* Zr₂Br₃Cl₃ (P-62m): HSE06 calculated minimum direct band gap 0.15 eV
* SnS₂ (Fd-3m): HSE06 calculated minimum direct band gap 2.17 eV; vs measured: SnS2 (P-3m1): smallest direct gap = 2.88 eV (optical measurement)
* Rb₃SrLa₃Se₇ (R3m): HSE06 calculated minimum direct band gap 2.17 eV
* LaBi2O4Cl (P4/mmm): HSE06+D3 calculated minimum direct band gap 2.69 eV, calculated E_g (with SOC) 1.96 eV, density 8.02 g/cm^3, decomposition energy (negative if stable) -51 meV/atom; vs measured: LaBi2O4Cl (P21/c): band gap = 2.79 eV (powder, optical absorption edge)